Calculations on Al4Rh2O9 (C2/m) with HSE06 yield a calculated bandgap energy of 3.82 eV. Calculations on Rh3PtAl4 (No. 47) (at 6 gigapascals) with HSE06 yield a calculated bandgap energy of 0.00 eV. With HSE06, we obtain for FePd9In2 (No. 123) a calculated bandgap energy of 0.00 eV. Calculations on a statistically disordered mixed crystal of GdTaxNb1−xO4 (x = 0.875) (No. 15) with HSE06 yield a calculated bandgap energy of 5.46 eV. In the lab, ScVO4 (I41/amd) shows an optical gap of 3.49 eV (77 K, lowest band of the luminescence excitation spectrum). Calculations on scandium orthovanadate (No. 13) with HSE06 yield a calculated bandgap energy of 3.32 eV. Calculations on Bi2Si3O9 (No. 176) (at 8 gigapascals) with evGW0@PBEsol yield a calculated bandgap energy of 5.55 eV. With r²SCAN+D3(BJ), we obtain for CaRuAs (No. 129) a calculated bandgap energy of 0.00 eV. In experiments on CuGaO2 (R-3m) at ambient pressure, the band gap is 2.55 eV (powder, optical absorption). Calculations on delafossite copper(I) gallium oxide (No. 166) (at 7.5 gigapascals) with r²SCANh yield a calculated bandgap energy of 2.33 eV. With r2SCAN, we obtain for NaAg4F5 (No. 87) a calculated bandgap energy of 0.69 eV. Calculations on CsBa2MoF8 (No. 10) with r²SCAN+U yield a calculated bandgap energy of 4.61 eV. With r2SCAN, we obtain for BaLa2F8 (No. 123) a calculated bandgap energy of 7.05 eV. Calculations on Ta3Cr2 (No. 166) with HSE06 yield a calculated bandgap energy of 0.00 eV. With PBEsol, we obtain for Gd2Cu2S5 (P42/m) a calculated bandgap energy of 0.00 eV. With HSE06, we obtain for a random alloy of Nb1.5Fe0.5O5 (C2/c) a calculated bandgap energy of 1.85 eV. With GW (G0W0 from r²SCAN), we obtain for MgZn4S2Se3 (No. 160) a calculated bandgap energy of 2.96 eV. With HSE06, we obtain for Fr2WI6 (No. 225) a calculated bandgap energy of 1.08 eV. With SOGGA, we obtain for ZrCu2Sn (No. 194) (-3.6% equibiaxial strain in (0001)) a calculated bandgap energy of 0.00 eV. With HSEsol, we obtain for OsSeS (No. 29) a calculated bandgap energy of 0.75 eV. Measurements on K3Cu3Th2S7 (Cmcm) find an optical gap of 2.49 eV (at an unstated temperature, by optical spectroscopy). With BEEF-vdW, we obtain for K3Cu3Th2S7 (No. 63) a calculated bandgap energy of 1.60 eV. With HSE06, we obtain for CdCN3H6I3 (Cc) a calculated bandgap energy of 3.81 eV. Calculations on a statistically disordered mixed crystal of VxCr1−xO2 (x = 0.75) (No. 51) with HSE06 yield a calculated bandgap energy of 1.57 eV. With HISS+SOC, we obtain for Be2CdZnTe4 (P3m1) a calculated bandgap energy of 2.06 eV. Calculations on Cd2Ge2AsP3 (No. 17) with HSE06 yield a calculated bandgap energy of 1.32 eV. With LAK, we obtain for Mn3Ni (No. 221) (remark: doubtful) a calculated bandgap energy of 0.00 eV. With r2SCAN, we obtain for LaNiRhZn (No. 160) a calculated bandgap energy of 0.00 eV. Calculations on C4H10Se (No. 1) (+1.5% equibiaxial strain in (010), other strain components zero) with LDA yield a calculated bandgap energy of 3.90 eV. With HSE06, we obtain for Tl2CdFeF6 (Immm) a calculated bandgap energy of 2.31 eV. With r²SCAN+rVV10, we obtain for Sn4Sb3Se (No. 65) a calculated bandgap energy of 0.00 eV. With HSE06, we obtain for MgIn2Se2S2 (No. 166) a calculated bandgap energy of 2.13 eV. In the lab, CaMg2N2 (P-3m1) shows a band gap of 3.2 eV (trigonal P-3m1, powder, 300 K, diffuse reflectance). With GW (G0W0 from r²SCAN), we obtain for calcium magnesium nitride (No. 164) a calculated bandgap energy of 3.77 eV. With HSE06, we obtain for Rb2ZnSn (No. 63) a calculated bandgap energy of 0.83 eV. As measured, BiNbO4 (phase not stated) has a band gap of 2.6 eV. With r²SCAN+rVV10, we obtain for bismuth orthoniobate (No. 13) a calculated bandgap energy of 2.54 eV.